Calculated properties

With r2SCAN+rVV10 shifted to the HSE06 gap, we obtain for triclinic C12H14Br2N2PdS (space group No. 2) a refractive index at long wavelengths of 1.87, an electronic permittivity of 3.51, a refractive index at 589 nm of 1.93, a birefringence at long wavelengths of 0.212, a birefringence at 589 nm of 0.242 and a Abbe number of 22.
With r2SCAN+rVV10 shifted to the HSE06 gap, we obtain for triclinic C11H14N2OS (space group No. 2) a refractive index at long wavelengths of 1.78, an electronic permittivity of 3.16, a refractive index at 589 nm of 1.82, a birefringence at long wavelengths of 0.135, a birefringence at 589 nm of 0.148 and a Abbe number of 24.
With r2SCAN shifted to the HSE06 gap + SOC, we obtain for trigonal TlSb(SO4)2 (space group No. 147) a refractive index at long wavelengths of 1.84, an electronic permittivity of 3.37, a refractive index at 589 nm of 1.88, a birefringence at long wavelengths of 0.030, a birefringence at 589 nm of 0.029 and a Abbe number of 29.
With r2SCAN+rVV10 shifted to the HSE06 gap, we obtain for B2 cesium iodide a refractive index at long wavelengths of 1.84, an electronic permittivity of 3.37, a refractive index at 589 nm of 1.88, a Abbe number of 27, an onset of direct absorption at 1 per μm of 5.06 eV and a calculated onset above band gap of 0.09 eV. In experiments on CsI (Pm-3m), the refractive index is 1.7876 (at 589.3 nm) and the electronic permittivity is 3.09 (low temperature).
Calculations on RbBa2NpS5 (space group Immm) with r2SCAN+rVV10 shifted to the HSE06 gap yield a refractive index at long wavelengths of 2.33, an electronic permittivity of 5.44, a refractive index at 589 nm of 2.60, a birefringence at long wavelengths of 0.128, a birefringence at 589 nm of 0.510 and an onset of direct absorption at 1 per μm of 1.68 eV.
Calculations on monoclinic Na6H5F (space group No. 12) with r2SCAN shifted to the HSE06 gap yield a refractive index at long wavelengths of 1.60, an electronic permittivity of 2.54, a refractive index at 589 nm of 1.63, a birefringence at long wavelengths of 0.001, a birefringence at 589 nm of 0.001 and a Abbe number of 22.
With r2SCAN shifted to the HSE06 gap, we obtain for monoclinic Rb2PmTbO4 (space group No. 10) a refractive index at long wavelengths of 1.84, an electronic permittivity of 3.40, a refractive index at 589 nm of 1.88, a birefringence at long wavelengths of 0.074, a birefringence at 589 nm of 0.080 and a Abbe number of 38.
With r2SCAN shifted to the HSE06 gap, we obtain for triclinic Hg2CdO2(SO4) (space group No. 2) a refractive index at long wavelengths of 1.89, an electronic permittivity of 3.57, a refractive index at 589 nm of 1.93, a birefringence at long wavelengths of 0.195, a birefringence at 589 nm of 0.214 and a Abbe number of 33.
Calculations on hexagonal WMoSe4 (space group No. 187) with r2SCAN+rVV10 shifted to the HSE06 gap yield a refractive index at long wavelengths of 3.53, an electronic permittivity of 12.4, a refractive index at 589 nm of 4.28, a birefringence at long wavelengths of 0.711, a birefringence at 589 nm of 1.361 and an onset of direct absorption at 1 per μm of 1.88 eV.
With r2SCAN+U shifted to the HSE06 gap, we obtain for Gd2MnSbO7 (space group Imma) a refractive index at long wavelengths of 2.06, an electronic permittivity of 4.26, a refractive index at 589 nm of 2.14, a birefringence at long wavelengths of 0.128, a birefringence at 589 nm of 0.135 and an onset of direct absorption at 1 per μm of 2.42 eV.
Calculations on monoclinic KUBr6 (space group No. 9) with r2SCAN+rVV10 shifted to the HSE06 gap yield a refractive index at long wavelengths of 1.86, an electronic permittivity of 3.47, a refractive index at 589 nm of 1.94, a birefringence at long wavelengths of 0.019, a birefringence at 589 nm of 0.023 and a Abbe number of 14.
With r2SCAN+U+rVV10 shifted to the HSE06 gap, we obtain for triclinic NaIn2TiBr6 (space group No. 2) a refractive index at long wavelengths of 2.10, an electronic permittivity of 4.39, a refractive index at 589 nm of 2.22, a birefringence at long wavelengths of 0.057, a birefringence at 589 nm of 0.097 and an onset of direct absorption at 1 per μm of 2.42 eV.
Calculations on triclinic cadmium pyrovanadate (space group No. 2) with r2SCAN shifted to the HSE06 gap yield a refractive index at long wavelengths of 2.13, an electronic permittivity of 4.55, a refractive index at 589 nm of 2.20, a birefringence at long wavelengths of 0.100, a birefringence at 589 nm of 0.115 and a Abbe number of 22.
With r2SCAN+rVV10 shifted to the HSE06 gap, we obtain for C11H6F5NO2 (space group P-1) a refractive index at long wavelengths of 1.74, an electronic permittivity of 3.03, a refractive index at 589 nm of 1.81, a birefringence at long wavelengths of 0.507, a birefringence at 589 nm of 0.621 and a Abbe number of 13.
With r2SCAN+rVV10 shifted to the HSE06 gap, we obtain for C18H14N2O4S (space group P-1) a refractive index at long wavelengths of 1.83, an electronic permittivity of 3.35, a refractive index at 589 nm of 1.89, a birefringence at long wavelengths of 0.499, a birefringence at 589 nm of 0.576 and a Abbe number of 18.
Calculations on tetragonal Fe2PaVO8 (space group No. 119) with r2SCAN+U shifted to the HSE06 gap yield a refractive index at long wavelengths of 2.54, an electronic permittivity of 6.45, a refractive index at 589 nm of 2.86, a birefringence at long wavelengths of 0.127, a birefringence at 589 nm of 0.189 and an onset of direct absorption at 1 per μm of 2.17 eV.